Simulation summary

* CdY₂SiO₆ in R3̄: HSE06 min. optical phonon freq. at Γ (imag. as negative) 129.0 cm^-1
* amorphous Be₂La₂O₅/GaN: r2SCAN with hybrid band edges (remark: a learned potential made the glass; this method failed a lab check: barrier for electrons) electron tunneling barrier 1.857 eV
* Sr3GeO5 in P4/ncc, N on O's site, site 16g at 0.08 0.66 0.4: r2SCAN with HSE06 band edges FWHM at 300 K of the luminescence from electron capture by a centre of charge 0 0.65 eV
* Ba₃Ti₂O₇ in Fmm2, potassium incorporated on the barium sublattice, Wyckoff position 8c at (0, 0.18, 0.0), growth conditions giving the defect its lowest formation energy: r2SCAN with HSE06 band edges (remark: further charges may be stable) formation energy at the VBM for charge state -1 1.91 eV
* Ag₂F₃ in C2/c: r2SCAN slope of Eg versus pressure -47.7 meV/GPa, theoretical volumetric deformation potential of the energy gap 1.95 eV, theoretical volume deformation potential of the minimum direct band gap 1.06 eV, normalized volume derivative of the magnetic moment, (V/M)(dM/dV) -0.24, bulk modulus B 41.0 GPa
* Cu₂NiSiO₄ in P2/m, [001] axis strained uniaxially by -0.8%: r2SCAN theoretical electronic band gap 1.72 eV
* Ti₂FeCo in P4/mmm: r2SCAN unscreened free-carrier plasma energy ħω_p 4.84 eV, smallest principal value of unscreened ħω_p 4.76 eV, first (lowest) plasmon energy 15.79 eV, opaque-surface solar absorptance α_sol 46 %, VLT (10 nm film) 19 %, hyperbolic window width 0.00 eV
* Mg₂Ag₅In₃ in C2/m: r2SCAN silver 4d occupation number per atom 9.8, normalized first moment of the occupied Ag 4d projected density of states about EF -5.34 eV, indium 5s occupation number per atom 1.4, normalized first moment of the occupied In 5s projected density of states about EF -5.74 eV, indium 5p occupation number per atom 2.7, normalized first moment of the occupied In 5p projected density of states about EF -3.12 eV
* La₂Rh₃AuAs₄ in P4̄m2: r2SCAN theoretical electronic band gap 0.00 eV
* anti-ThCr2Si2-type Er₂BiO₂ in I4/mmm: r2SCAN unscreened free-carrier plasma energy ħω_p 4.91 eV, smallest principal value of unscreened ħω_p 0.28 eV, first (lowest) plasmon energy 2.37 eV, transparency window width above the plasmon energy 0.45 eV, plasmonic FOM (−Re ε/Im ε) at 633 nm 0.15, opaque-surface solar absorptance α_sol 45 %
* delta-AuSn in P63/mmc, dilute Nb solute: r2SCAN (remark: it replaces Au; with a chemical potential of -0.21 eV for the replaced atom) enthalpy of solution from the pure element 0.82 eV
* triclinic Ag₂Mo₂O₇, -2% (100) biaxial strain: r2SCAN theoretical smallest valence-to-conduction band gap at the same k-point 1.731 eV; vs experiment: unstrained Ag2Mo2O7 (P-1): smallest direct gap 2.71 eV (diffuse reflectance)
* Ta₅NbC₆ in C2/m: r2SCAN shear modulus 229 GPa, E-modulus 559 GPa
* BaFe₂(PO₄)₂ in P1: r2SCAN+U average electron effective mass 15.00 m_0
* LaBiSnS₅ in Pmc2₁: r2SCAN+rVV10 V/N 22.2 Å3/atom
* MgHgZn2S4 in I-42m, Zn on Mg's site: r2SCAN with HSE06 band edges (remark: further charges may be stable) transition level ε(2+/0) measured from the VBM 0.07 eV, transition level ε(2+/0) measured down from the CBM 2.61 eV